DFT results

Calculations on Pd5Rh4V4 (space group I4/m, #87) with r²SCAN yield a mean combined spin moment of each V atom and the polarization it induces of 0.84 Bohr magnetons.
Calculations on NaTi2BiO6 (space group R3) with HSE06+BSE yield an E_b^exc of the direct-exciton ground state of 0.546 eV, an optical gap (lowest bright exciton) of 3.636 eV and a refractive index at 589 nm including excitonic effects of 2.555. When NaTi2BiO6 (alloy, R3c) is measured, the refractive index is 2.321 (film, transmission fringes).
Calculations on Pt3Rh2Co (space group P2_1/m, #11) with r²SCAN yield a density of states at the Fermi level of 0.93 per eV per atom.
With r²SCAN, we obtain for ZnRh2YCa (space group Imm2, #44) a Rh rms displacement from equilibrium along a, ⟨u_a²⟩^(1/2), at 298 K of 0.095 Å, an rms vibrational amplitude of Rh in the b direction at 298 K of 0.094 Å, a u_rms of Rh along c at 298 K of 0.103 Å, a Zn rms displacement from equilibrium along a, ⟨u_a²⟩^(1/2), at 298 K of 0.083 Å, an rms vibrational amplitude of Zn in the b direction at 298 K of 0.100 Å and a u_rms of Zn along c at 298 K of 0.115 Å.
With r²SCAN, we obtain for InFe4Ti (space group F-43m, #216) a shear modulus μ of 81.5 GPa, an elastic modulus of 200 GPa, a Poisson's ratio σ of 0.23, a ρ of 7.74 g/cm3, a modulus of hydrostatic compression of 124 GPa and a universal elastic anisotropy index of 0.15.
With r2SCAN+rVV10, we obtain for Fm-3m aluminum(100)/I-42d cadmium silicon arsenide (110) (remark: this method failed a lab check: work of separation) a work of separation W_sep of 1.07 J m⁻².
Calculations on interstitial silicon in Si5O25P6 (space group R-3, #148) (under the most favorable growth conditions for the defect) with r2SCAN with HSE06 band edges yield an E_f(q = -3, E_F = E_VBM) of 27.24 eV.
With LDA, we obtain for a neutral arsenic vacancy in Zn2MnBa2As2O2 (space group I4/mmm, #139) (36 atoms per supercell, pure elements as reference) (remark: doubtful: it includes the strain energy of another functional's geometry) an E_form of 2.7 eV.
With r²SCAN, we obtain for GaCu3Ni2 (space group Cmcm, #63) a Re ε_r at 633 nm wavelength of -8.2 and an absorptive part ε_2 of the complex permittivity for 633 nm light of 18.
Calculations on Ag2Y6Ge (space group P-62m, #189) with r²SCAN yield a μ_0M of 0.17 T and a spin polarization ratio at the Fermi level of 7 %.
With r²SCAN, we obtain for Cu4Mg5Ge (space group P321, #150) a ΔE_f of -0.1 eV per atom.
With r²SCAN, we obtain for GaAsO3 (space group Pcca) an energy separation between the two highest valence bands of 0.15 eV.